Calculated properties

Calculations on PdCrCl₆ (R3) with r2SCAN+U yield a crystal density of 3.20 g/cm3.
Calculations on K₂Au₂In (Immm) with r²SCAN yield a crystal density of 6.55 g/cm3, a cohesive energy of 2.50 eV per atom and a total density of states (TDOS) at E_F of 0.47 per eV per atom.
Calculations on Cs₂NaGaF₆ (Fm-3m) with GGA-PBEsol yield a formation energy from the elements of -2.83 eV per atom.
Calculations on Heusler TaRu2Ga (Fm-3m) with GGA-PBEsol yield a crystal density of 13.07 g/cm3, an average nearest-neighbor distance of 2.654 Å, a cell parameter a of 6.128 Å and an average Ru-site bond length (8 nearest neighbors) of 2.654 Å.
Calculations on Ag (Fm-3m) (P = 9 GPa) with GGA-PBE yield an elastic stiffness constant C44 of 62.13 GPa, a Hill-averaged Poisson ratio of 0.371, a longitudinal acoustic velocity (polycrystalline average) of 4.221 km/s, an aggregate shear-wave velocity V_S of 1.913 km/s and a Debye temperature Θ_D from the average sound velocity of 252.5 K. Experiment gives Ag (A1, Fm-3m) at ambient pressure a C44 of 46.1 GPa (single crystal, 298 K, adiabatic). Experiment gives Ag (Fm-3m) at ambient pressure a Poisson's ratio of 0.364 (293 K), a longitudinal speed of sound of 3650 m/s (298 K) and a transverse speed of sound of 1.59 km/s (293 K, isotropic solid). Experiment gives Ag (fcc, Fm-3m) at ambient pressure a Debye temperature of 210 K (at T near the Debye temperature, x-ray diffraction).
Calculations on TiTaSi₂ (R-3m) with GGA-PBEsol yield a density of electronic states g(E) within roughly 0.2 eV on either side of the Fermi level of 0.603 states/eV per atom, an average electron speed at the Fermi level of 4.060 10⁵ m/s, a polycrystalline shear modulus in the Voigt-Reuss-Hill approximation of 48.12 GPa, a VRH Young's modulus of 129.9 GPa, an elastic stiffness constant C11 of 211.4 GPa and an elastic stiffness constant C12 of 88.85 GPa.
Calculations on Pb2CuF6 (Cmcm) with r²SCAN yield a largest local moment of 0.74 μ_B, a J_s of 0.00 T and an energy advantage of parallel spin alignment over the best alternative arrangement of -12.4 meV per magnetic atom.
Calculations on NaMgBO₃ (C2/c) with r²SCAN yield a volume per atom of 9.9 Å^3/atom. In experiments on it, the volume is 10.02 Å³/atom (295 K, diffraction).